Simulation summary

| crystal | symmetry | theory | r2SCAN volume at 300 K including vibrational effects [Å³ per atom] | observed |
|---|---|---|---|---|
| TiMoB2 | #38 | r2SCAN, at 300 K with vibrations | 10.35 | - |
| BaTiSi3O9 | P-6c2 | r2SCAN, at 300 K with vibrations | 13.52 | volume = 13.31 Å³/atom (diffraction) |
| Ca3ZnAl6O13 | #160 | r2SCAN, at 300 K with vibrations | 14.20 | - |
| Li2Ni5TiO8 | #71 | r2SCAN, at 300 K with vibrations | 9.05 | - |
| ZnIn2GeN4 | #121 | r2SCAN, at 300 K with vibrations | 13.50 | - |